Calculated properties

crystal; symmetry; system; functional; result; measured
CsO4Pu; P2_1/c; -; r²SCAN; volume 18.5 Å³/atom; -
CsLiMgS2; C2/m; -; r²SCAN+rVV10; volume 24.7 Å³/atom; -
cubic InP (110)/monoclinic Ba2ZnO3 (010) interface; -; -; r²SCAN+rVV10; "work of separation 0.566 J/m²; shortest distance across 2.07 Å; interface dipole 2.23 eV"; -
GaSbS; Cmc21; -; r²SCAN+rVV10; "mean Bader charge (Ga) 0.94 e; mean Bader charge (Sb) -0.01 e; mean Bader charge (S) -0.94 e"; -
BaGa2IrPt; I-4m2; -; HSE; calculated band gap 0.00 eV; -
LaCo2Si4; Pnma; -; r²SCAN; "colour CIELAB (L*) 77; colour CIELAB (a*) 0.00; colour CIELAB (b*) 2; colour CIELAB (C*) 2"; -
cubic aluminium arsenide; -; -; r²SCAN+rVV10, at 300 K with vibrations; volume at 300 K with vibrations by r2SCAN 22.86 Å³ per atom; volume = 22.67 Å³/atom (diffraction)
Ca3GeN3; R-3; -; r²SCAN; "strongest infrared line 584 cm-1; strongest infrared line's intensity 1959 km/mol; total infrared intensity 6824 km/mol; highest polar longitudinal frequency 681 cm-1"; -
Cd3PbSe4; I-42m; -; MS1; mean electron effective mass 0.55 m_e; -
Ca4LaSe5; -; (001)-oriented film, about 15 Å thick ({100} on the underlying cubic axes); PBEsol+D3(BJ); work function 2.82 eV; -
Ge2P2Sr; P4_2mc; phosphorus vacancy (VP), in the growth that favours it most; r²SCAN with HSE06 band edges; "formation energy with Fermi level at valence band top (charge +1) 1.01 eV; formation energy with Fermi level at valence band top (charge 0) 1.55 eV; formation energy with Fermi level at valence band top (charge -1) 2.18 eV"; -
Al3As2In3N3Sb; Cm; -; r²SCAN-L; density of states within about 0.4 eV of the Fermi level 0.101 states/eV per atom; -
Cl2Cs2F4Tc; C2/m; -; r²SCAN+rVV10; calculated least direct gap 2.41 eV; -
Hf2PdW; P4/mmm; +3% uniaxial strain along [110]; GGA-PBEsol; lowest optical phonon at the zone centre (negative if imaginary) 86.56 cm⁻¹; -
Ge6Se5Te; C2/m; -; r²SCAN; "density 5.767 g/cm³; mean distance to the nearest neighbour 2.776 Å; lattice constant a 6.949 Å; lattice constant b 12.10 Å; lattice constant c 6.964 Å; β of the conventional cell 109.6 °"; -
CsErSe3Zn; Cmcm; -; r²SCAN+rVV10; "mean phonon frequency (Cs) 58 cm-1; mean phonon frequency (Er) 101 cm-1; mean phonon frequency (Zn) 144 cm-1; mean phonon frequency (Se) 141 cm-1"; -
BaBi15O48Ti12; P1; -; r²SCAN; distance to the next valence band of its spin 0.02 eV; -
NbO4V (110); I4_1md; outermost layer 2 O, subsurface NbV, from the bulk band edges; r²SCAN+U; surface ionization energy 6.31 eV; -
Ti3Nb2Ge3; P63/mcm; double counting: fixed, bands: r2scan, kelvin: 600; r²SCAN+DMFT at 600 K with a fixed double counting; magnetic ions' share of the states at the poorer edge of the gap by DMFT, taken as 0 if there is no gap or a wide band sets it 0.00 %; -
LaCo4Ga8; I4/mmm; -; r²SCAN; states at the Fermi level 0.52 per eV per atom; -
K3Ca2H7; I4/mmm; -; r²SCAN shifted to the HSE06 gap; "refractive index at long wavelengths 1.63; electronic permittivity 2.67; refractive index at 589 nm 1.68; birefringence at long wavelengths 0.009; birefringence at 589 nm 0.012; Abbe number 20"; -
Ba5Ho8Mn4O21; I4/m; -; r²SCAN+U; "elastic constant (C11) 224 GPa; elastic constant (C12) 76.8 GPa; elastic constant (C13) 68.0 GPa; elastic constant (C33) 282 GPa; elastic constant (C44) 48.7 GPa; elastic constant (C66) 56.6 GPa"; -
AuMn2; I4/mmm; -; GGA-PBEsol; "plasma energy (carriers by spin, each) 2.6 eV; states at Fermi level (carriers by spin, each) 0.19 per eV per atom; electron phonon coupling lambda (carriers by spin, each) 0.19; transport electron phonon coupling (carriers by spin, each) 0.21"; -
BaEu2Si3O10; P21/m; -; r²SCAN; calculated least direct gap 0.53 eV; -